First-principles data

DFT (PBEsol) run on Mo2RuNi (P4/mmm) finished: minimum optical phonon frequency ω_min at the Γ point (imaginary modes negative) = 140.8 cm⁻¹, isotropically averaged linear thermal expansion coefficient (TEC) at room temperature = 7.160 ppm/K, macroscopic Grüneisen parameter at room temperature = 2.104, constant-pressure heat capacity at room temperature = 96.48 J/(mol K), entropy at 298.15 K = 120.40 J/(mol K)
r2SCAN meta-GGA run on CaYS2 (P4/mmm) finished: minimum optical phonon frequency ω_min at the Γ point (imaginary modes negative) = 122.9 cm⁻¹, isotropically averaged linear thermal expansion coefficient (TEC) at room temperature = 11.76 ppm/K, basal-plane linear expansion coefficient α⊥ at room temperature = 11.94 ppm/K, CTE ∥ c at room temperature = 11.38 ppm/K, macroscopic Grüneisen parameter at room temperature = 1.626, constant-pressure heat capacity at room temperature = 93.68 J/(mol K)
PET-OMAD-S (machine-learned potential) run on TiAgAl2 (P4/mmm) finished: minimum optical phonon frequency ω_min at the Γ point (imaginary modes negative) = 93.09 cm⁻¹, isotropically averaged linear thermal expansion coefficient (TEC) at room temperature = 12.20 ppm/K, macroscopic Grüneisen parameter at room temperature = 1.618, constant-pressure heat capacity at room temperature = 92.88 J/(mol K), entropy at 298.15 K = 116.52 J/(mol K)
r2SCAN meta-GGA run on HgSiN2 (I-42d) finished: minimum optical phonon frequency ω_min at the Γ point (imaginary modes negative) = 80.05 cm⁻¹, isotropically averaged linear thermal expansion coefficient (TEC) at room temperature = 5.207 ppm/K, macroscopic Grüneisen parameter at room temperature = 1.274, constant-pressure heat capacity at room temperature = 68.48 J/(mol K), entropy at 298.15 K = 79.48 J/(mol K)
DFT (PBEsol) run on Al2Ru (P4/mmm) finished: minimum optical phonon frequency ω_min at the Γ point (imaginary modes negative) = 124.0 cm⁻¹, isotropically averaged linear thermal expansion coefficient (TEC) at room temperature = 8.959 ppm/K, macroscopic Grüneisen parameter at room temperature = 1.710, constant-pressure heat capacity at room temperature = 66.69 J/(mol K), entropy at 298.15 K = 69.75 J/(mol K) [experiment: Al2Ru (orthorhombic TiSi2 type, Fddd): heat capacity 62.01 J/(mol K) (ceramic, 300 K, laser flash)]
r2SCAN meta-GGA run on tin arsenide (SnAs) (P63/mmc) finished: minimum optical phonon frequency ω_min at the Γ point (imaginary modes negative) = 19.72 cm⁻¹, isotropically averaged linear thermal expansion coefficient (TEC) at room temperature = 17.05 ppm/K, basal-plane linear expansion coefficient α⊥ at room temperature = 16.80 ppm/K, CTE ∥ c at room temperature = 17.55 ppm/K, macroscopic Grüneisen parameter at room temperature = 2.071, constant-pressure heat capacity at room temperature = 50.54 J/(mol K)
DFT (PBEsol) run on CdPbP2 (I-42d) finished: minimum optical phonon frequency ω_min at the Γ point (imaginary modes negative) = 47.31 cm⁻¹, isotropically averaged linear thermal expansion coefficient (TEC) at room temperature = 4.775 ppm/K, macroscopic Grüneisen parameter at room temperature = 0.565, constant-pressure heat capacity at room temperature = 92.36 J/(mol K), entropy at 298.15 K = 146.56 J/(mol K)
r2SCAN meta-GGA run on AlGa3P3As (Pm) finished: minimum optical phonon frequency ω_min at the Γ point (imaginary modes negative) = 77.58 cm⁻¹, isotropically averaged linear thermal expansion coefficient (TEC) at room temperature = 5.016 ppm/K, macroscopic Grüneisen parameter at room temperature = 0.736, constant-pressure heat capacity at room temperature = 174.88 J/(mol K), entropy at 298.15 K = 204.72 J/(mol K)
DFT (PBEsol) run on AgPbSb (F-43m) finished: minimum optical phonon frequency ω_min at the Γ point (imaginary modes negative) = 71.17 cm⁻¹, isotropically averaged linear thermal expansion coefficient (TEC) at room temperature = 18.70 ppm/K, macroscopic Grüneisen parameter at room temperature = 2.333, constant-pressure heat capacity at room temperature = 76.65 J/(mol K), entropy at 298.15 K = 155.70 J/(mol K)
PET-OMAD-S (machine-learned potential) run on Ta2WNb (F-43m) finished: minimum optical phonon frequency ω_min at the Γ point (imaginary modes negative) = 108.9 cm⁻¹, isotropically averaged linear thermal expansion coefficient (TEC) at room temperature = 7.731 ppm/K, macroscopic Grüneisen parameter at room temperature = 1.901, constant-pressure heat capacity at room temperature = 97.56 J/(mol K), entropy at 298.15 K = 155.76 J/(mol K)
r2SCAN meta-GGA run on LaCuSe2 (C2/m) finished: minimum optical phonon frequency ω_min at the Γ point (imaginary modes negative) = 51.04 cm⁻¹, isotropically averaged linear thermal expansion coefficient (TEC) at room temperature = 13.79 ppm/K, macroscopic Grüneisen parameter at room temperature = 1.395, constant-pressure heat capacity at room temperature = 98.24 J/(mol K), entropy at 298.15 K = 161.72 J/(mol K)
DFT (PBEsol) run on Sc2BiSbO8 (Cmmm) finished: minimum optical phonon frequency ω_min at the Γ point (imaginary modes negative) = 103.4 cm⁻¹, isotropically averaged linear thermal expansion coefficient (TEC) at room temperature = 4.193 ppm/K, macroscopic Grüneisen parameter at room temperature = 0.825, constant-pressure heat capacity at room temperature = 230.2 J/(mol K), entropy at 298.15 K = 220.0 J/(mol K)